{"compound": "CuInTm", "space_group": "P-62m, No. 189", "method": "r2SCAN", "elastic constant (C11) [GPa]": 153, "elastic constant (C12) [GPa]": 41.5, "elastic constant (C13) [GPa]": 76.5, "elastic constant (C33) [GPa]": 103, "elastic constant (C44) [GPa]": 73.8}
{"compound": "amorphous HfO2-Ta2O5-Bi2O3 (molar ratio 76.5:17.3:6.2)", "method": "r2SCAN", "remark": "a learned potential made the glass", "static dielectric constant": 19.138}
{"compound": "La3ZnAlS7", "space_group": "P63", "system": "interstitial H, in the growth that favours it most", "method": "r2SCAN with HSE06 band edges", "formation energy with Fermi level in mid gap [eV]": 1.46}
{"compound": "CrF6Ti", "space_group": "C2/m, No. 12", "method": "r2SCAN+U", "other spins edge below the valence band top [eV]": 4.30, "other spins edge above the conduction band bottom [eV]": 0.89}
{"compound": "GeNZr3", "space_group": "Cmcm, No. 63", "method": "r2SCAN", "elastic constant (C11) [GPa]": 265, "elastic constant (C12) [GPa]": 124, "elastic constant (C13) [GPa]": 112, "elastic constant (C22) [GPa]": 234, "elastic constant (C23) [GPa]": 104, "elastic constant (C33) [GPa]": 324}
{"compound": "CsI6Na3Rb2", "space_group": "C2/m, No. 12", "method": "r2SCAN+rVV10", "nearest neighbours (Na–I) [Å]": 3.22, "nearest neighbours (Rb–I) [Å]": 3.62, "nearest neighbours (Cs–I) [Å]": 3.70}
{"compound": "Al2Cu2Zr", "space_group": "I4/mmm, No. 139", "method": "r2SCAN", "states at the Fermi level [per eV per atom]": 0.48}
{"compound": "AuBaCa", "space_group": "P21/c, No. 14", "method": "r2SCAN", "resistivity times mean free path along worst axis [×10⁻¹⁶ Ω m²]": 37.3}
{"compound": "L12 Rh3V", "method": "r2SCAN", "lattice constant a [Å]": 3.774, "density [g/cm³]": 11.11, "mean distance to the nearest neighbour [Å]": 2.668, "mean distance from Rh to its 12 nearest neighbours [Å]": 2.668, "experiment": "a = 3.795 Å (diffraction)"}
{"compound": "Ge2SnYb2", "space_group": "P4/mbm, No. 127", "method": "r2SCAN", "nearest neighbours (Ge–Ge) [Å]": 2.50, "nearest neighbours (Sn–Ge) [Å]": 2.93, "nearest neighbours (Yb–Ge) [Å]": 3.01}
{"compound": "orthorhombic FeLuO3", "method": "r2SCAN+U", "mean on site force constant (Lu) [N/m]": 226, "mean on site force constant (Fe) [N/m]": 257, "mean on site force constant (O) [N/m]": 187}
{"compound": "B2CoHf2", "space_group": "Cmmm, No. 65", "method": "r2SCAN", "site moments (Hf) [μB]": -0.03, "site moments (Co) [μB]": 1.50}
{"compound": "In5La3", "space_group": "Cmcm, No. 63", "system": "In/La site exchange, charge: 0", "method": "r2SCAN", "energy to exchange two nearby atoms [eV]": 1.43}
{"compound": "S8Ta4Ti", "space_group": "P63/mmc, No. 194", "method": "r2SCAN", "volume [Å³ per atom]": 18.3}
{"compound": "junction between AlN and Al0.9375In0.0625N on GaN(0001)", "method": "HSE06 + spin-orbit coupling", "remark": "this method failed a lab check: barrier for holes", "hole barrier from the first layer into the second [eV]": 0.0409}
{"compound": "C2GaTi4", "space_group": "Cmcm, No. 63", "method": "r2SCAN, harmonic", "top of the phonon spectrum by r2SCAN [cm⁻¹]": 631, "lowest phonon among the waves that double the cell (negative if imaginary) by r2SCAN [cm⁻¹]": 64, "ratio of the lowest phonon gap's upper edge to its lower (1 if there is no gap) by r2SCAN": 1.31, "harmonic heat capacity per volume at 298 K by r2SCAN [MJ/(m³·K)]": 2.52}
{"compound": "HfZrO4", "space_group": "Pc", "system": "Ga on Hf's site next to Si on Hf's site, an ordered alloy", "method": "PBE0", "remark": "some electrons of Ga_Hf–Si_Hf(-3) may be the host's own; some electrons of Si_Hf(-2) may be the host's own", "binding energy (positive if they attract) (Ga_Hf(-1) + Si_Hf(-2) → Ga_Hf–Si_Hf(-3)) [eV]": 0.20}
{"compound": "Ba5Sb2Te", "space_group": "Pnma, No. 62", "method": "r2SCAN+rVV10", "largest atomic moment [μB]": 0.15, "magnetisation [T]": 0.00, "lead of parallel spins over the best other order [meV per magnetic atom]": -4.2}
{"compound": "cubic KO3Ta", "system": "uniaxially strained by -2% along [111]", "method": "PBEsol", "lowest optical phonon at the zone centre (negative if imaginary) [cm⁻¹]": 72.19}
{"compound": "Co3O6Te", "space_group": "R3, No. 146", "method": "r2SCAN+U", "energy above hull [meV/atom]": 7, "density [g/cm³]": 6.15, "formation energy with spin-orbit coupling [eV/atom]": -1.285}
{"compound": "NaAgF6", "space_group": "R-3m", "system": "at 1.5 GPa", "method": "LDA", "remark": "without LO-TO splitting", "top optical phonon [cm⁻¹]": 636}
{"compound": "B60Ba9O20", "space_group": "C2, No. 5", "method": "r2SCAN", "density [g/cm³]": 4.12, "energy above competing phases [meV/atom]": 48, "cohesive energy [eV/atom]": 6.31}
{"compound": "Ca3NbO5", "space_group": "P21/c, No. 14", "method": "r2SCAN", "density [g/cm³]": 4.14, "energy above competing phases [meV/atom]": 79}
{"compound": "CaTaN2", "space_group": "R-3m", "method": "Eliashberg theory (on r2SCAN's linear response, with PBEsol's spin-orbit correction)", "Sommerfeld coefficient γ in r2SCAN, with any correction for spin-orbit coupling [mJ/(mol K²)]": 6.50, "superconducting temperature by anisotropic Eliashberg theory in r2SCAN, with any correction for spin-orbit coupling [K]": 16.7, "electron-phonon coupling λ": 1.25, "superconducting temperature by isotropic Eliashberg theory in r2SCAN, with any correction for spin-orbit coupling [K]": 16.4, "spread of the superconducting gap over the Fermi surface in r2SCAN, with any correction for spin-orbit coupling [%]": 26, "London penetration depth without defects in r2SCAN, with any correction for spin-orbit coupling [nm]": 56}
{"compound": "Ba3Pt2Sr2", "space_group": "C2/m, No. 12", "method": "r2SCAN", "energy above hull [meV/atom]": 58, "cohesive energy [eV/atom]": 3.59, "density [g/cm³]": 5.92, "formation energy with spin-orbit coupling [eV/atom]": -0.548}
{"compound": "ordered PbS0.75Se0.25", "space_group": "Pmm2, No. 25", "method": "vdW-DF-cx", "theoretical widest gap near the Fermi level [eV]": 0.419, "theoretical gap between filled and empty levels [eV]": 0.419}
{"compound": "InN3Zn3", "space_group": "P2, No. 3", "method": "r2SCAN", "density [g/cm³]": 6.51, "energy above competing phases [meV/atom]": 98, "cohesive energy [eV/atom]": 2.98, "states at Fermi level [per eV per atom]": 0.00}
{"compound": "Ag4F6Ni", "space_group": "P4/mnc, No. 128", "method": "r2SCAN+U", "net moment [μB per atom]": 0.18}
{"compound": "Br3V", "space_group": "P-1, No. 2", "method": "HSE06", "theoretical least direct gap [eV]": 2.26}
{"compound": "C3Ge3Hf4Ti2", "space_group": "C2/c, No. 15", "method": "r2SCAN", "states at Fermi level with spin-orbit coupling [per eV per atom]": 0.38}
{"compound": "Fe6GaSi", "space_group": "P4/mmm", "method": "r2SCAN", "field gradient Vzz (Ga) [×10²¹ V/m²]": 0.30, "field gradient's asymmetry (Ga)": 0.00, "quadrupole coupling size (Ga) [MHz]": 1.25, "highest NQR line (Ga) [MHz]": 0.624, "field gradient Vzz (Si) [×10²¹ V/m²]": -0.13, "field gradient's asymmetry (Si)": 0.00}
{"compound": "ErNa4Pm3S8", "space_group": "R-3m, No. 166", "method": "r2SCAN", "energy above hull [meV/atom]": 5, "density [g/cm³]": 4.18}